First-principles data

| Formula | Symmetry | Case | Functional | Remark | Result | experiment |
|---|---|---|---|---|---|---|
| Mo3Al2C | P4132 | Sn substituting for Al, 1 in 16 | SCAN+rVV10 | doubtful: the cells may differ in a second way, such as a distortion that only some of them made, so their differences needn't come from the stated change | density of electronic states g(E) within roughly 0.4 eV on either side of the Fermi level 0.611 states/eV per atom | - |
| CoPdNi4 | Cm, no. 8 | lithium-for-nickel substitution (site 1 of 4), 1 out of 24 | GGA-PBEsol | - | density of electronic states g(E) within roughly 0.4 eV on either side of the Fermi level 1.281 states/eV per atom; spin polarization near E_F -67.67 %; net spin magnetic moment per cell 27.63 μB; largest single-site spin moment (m_max) 1.847 μB | - |
| Ta3WMo4Ru4Pt4 | Immm, no. 71 | - | HSE | - | density of electronic states g(E) within roughly 0.4 eV on either side of the Fermi level 0.525 states/eV per atom; E_mix (ref. WMoRuPt and TaMoRuPt, both Pmmm) -6.711 meV atom⁻¹ | - |
| PdAg3Au3In5 | P3m1, no. 156 | - | WC | - | density of electronic states g(E) within roughly 0.4 eV on either side of the Fermi level 0.382 states/eV per atom | - |
| cubic BaMoO3 | - | - | TM | - | density of electronic states g(E) within roughly 0.4 eV on either side of the Fermi level 0.393 states/eV per atom | - |
| LuPtSn | P31m, no. 157 | neutral lutetium vacancy, 27-atom supercell | optB88-vdW | - | density of electronic states g(E) within roughly 0.4 eV on either side of the Fermi level 0.456 states/eV per atom | - |
| ScIr2Ga4 | R-3m, no. 166 | - | rev-vdW-DF2 | - | density of electronic states g(E) within roughly 0.4 eV on either side of the Fermi level 0.465 states/eV per atom | - |
| W3ReS7Se | P3m1, no. 156 | tellurium-for-sulfur substitution (site 7 of 7), 1 out of 21 | HISS | - | density of electronic states g(E) within roughly 0.4 eV on either side of the Fermi level 0.152 states/eV per atom | - |
| Hf2VTe6 | C2/m | - | rVV10 | - | density of electronic states g(E) within roughly 0.4 eV on either side of the Fermi level 0.521 states/eV per atom; spin polarization near E_F 54.67 %; largest single-site spin moment (m_max) 1.678 μB | - |
| NiAgIn2 | P-3m1, no. 164 | - | BEEF-vdW | - | density of electronic states g(E) within roughly 0.4 eV on either side of the Fermi level 0.518 states/eV per atom | - |
| La2W4PbSiGe2C2 | I4mm, no. 107 | - | GGA-PBEsol | - | density of electronic states g(E) within roughly 0.4 eV on either side of the Fermi level 0.487 states/eV per atom; VRH shear modulus G 94.49 GPa; E_VRH 238.6 GPa; stiffness matrix element C11 325.4 GPa; stiffness matrix element C12 138.2 GPa; stiffness matrix element C13 93.04 GPa | - |
| rock-salt ZrN | - | - | vdW-DF3-opt2 | - | density of electronic states g(E) within roughly 0.4 eV on either side of the Fermi level 0.329 states/eV per atom; VRH shear modulus G 153.6 GPa; E_VRH 385.1 GPa; stiffness matrix element C11 563.5 GPa; stiffness matrix element C12 109.5 GPa; stiffness matrix element C44 117.7 GPa | shear modulus = 153 GPa (rock salt, average shear modulus), Young's modulus = 510 GPa (fcc), C11 = 471 GPa (295 K, neutron scattering), C12 = 88 GPa (rock salt), C44 = 138 GPa (rock salt) |
| RuCo2PtAl4 | R-3m, no. 166 | neutral ruthenium antisite on the platinum site, 32-atom supercell | mBEEF | - | density of electronic states g(E) within roughly 0.4 eV on either side of the Fermi level 0.246 states/eV per atom | - |
| TaIr2Cu | P4/mmm, no. 123 | - | rev-vdW-DF2 | - | density of electronic states g(E) within roughly 0.4 eV on either side of the Fermi level 0.292 states/eV per atom | - |
| MgAuCu2 | I4/mmm, no. 139 | palladium-for-gold substitution, 20% Pd substitution | HSE | - | density of electronic states g(E) within roughly 0.4 eV on either side of the Fermi level 0.249 states/eV per atom | - |
| Fe4AlSi3 | P4/mmm, no. 123 | tin-for-aluminum substitution, 1 out of 4 | MS-B86bl | - | density of electronic states g(E) within roughly 0.4 eV on either side of the Fermi level 0.216 states/eV per atom | - |
| Ba2AgZn7 | P-4m2 | - | HSE | - | density of electronic states g(E) within roughly 0.4 eV on either side of the Fermi level 0.548 states/eV per atom | - |
| HfZrTaCu | I4/mmm, no. 139 | - | r2SCAN+SOC | - | density of electronic states g(E) within roughly 0.4 eV on either side of the Fermi level 0.864 states/eV per atom | - |
| Mg3YZn3 | P63/m, no. 176 | neutral magnesium antisite on the yttrium site, 28-atom supercell | SOGGA | - | density of electronic states g(E) within roughly 0.4 eV on either side of the Fermi level 0.406 states/eV per atom | - |
| Pd3Te4 | C2/m, no. 12 | - | rVV10 | - | density of electronic states g(E) within roughly 0.4 eV on either side of the Fermi level 0.486 states/eV per atom | - |
| LaRhP | P63/mmc, no. 194 | arsenic-for-phosphorus substitution, 1 out of 8 | r²SCAN | - | density of electronic states g(E) within roughly 0.4 eV on either side of the Fermi level 0.717 states/eV per atom | - |
| MoPt2-type WPt2 | - | - | HLE17 | - | density of electronic states g(E) within roughly 0.4 eV on either side of the Fermi level 0.596 states/eV per atom | - |
| Heusler FeCo2Ge | - | nickel-for-iron substitution, 25% Ni substitution | r2SCAN+SOC | - | density of electronic states g(E) within roughly 0.4 eV on either side of the Fermi level 0.419 states/eV per atom; net spin magnetic moment per cell 21.54 μB; largest single-site spin moment (m_max) 3.094 μB; maximum magnitude of the site-projected orbital moment 0.060 μB | - |
| Ti5MoCN5 | P3m1, no. 156 | - | r2SCAN+D3(BJ)-ATM | - | density of electronic states g(E) within roughly 0.4 eV on either side of the Fermi level 0.413 states/eV per atom | - |
| Fe6IrGa | R-3m, no. 166 | - | r²SCAN | - | density of electronic states g(E) within roughly 0.4 eV on either side of the Fermi level 0.475 states/eV per atom; spin polarization near E_F -26.19 %; largest single-site spin moment (m_max) 3.028 μB | - |
| Ru5NiAl6 | P4/mmm, no. 123 | - | LAK | - | density of electronic states g(E) within roughly 0.4 eV on either side of the Fermi level 0.617 states/eV per atom | - |
| MoWAu4 | Amm2 | - | WC | - | density of electronic states g(E) within roughly 0.4 eV on either side of the Fermi level 0.797 states/eV per atom | - |
| Ag3Hg | Pm-3m | Sn substituting for Hg, 1 in 8 | GGA-PBEsol | - | density of electronic states g(E) within roughly 0.4 eV on either side of the Fermi level 0.268 states/eV per atom | - |
| AgCu7 | Fmmm, no. 69 | lithium-for-silver substitution, 1 out of 4 | r2SCAN+SOC | - | density of electronic states g(E) within roughly 0.4 eV on either side of the Fermi level 0.287 states/eV per atom | - |
| Ba4Mg2PdAuSn4 | Imm2, no. 44 | - | r²SCAN | - | density of electronic states g(E) within roughly 0.4 eV on either side of the Fermi level 0.737 states/eV per atom | - |
| ScRu2Si2 | I4/mmm, no. 139 | - | r²SCAN | - | density of electronic states g(E) within roughly 0.4 eV on either side of the Fermi level 0.462 states/eV per atom; largest normal-mode wavenumber at the simulation cell's Brillouin-zone center 462.9 1/cm | - |
| GaAl3N2As2 | Pm, no. 6 | tin-for-aluminum substitution (site 1 of 3), 1 out of 12 | HSE | - | density of electronic states g(E) within roughly 0.4 eV on either side of the Fermi level 0.079 states/eV per atom | - |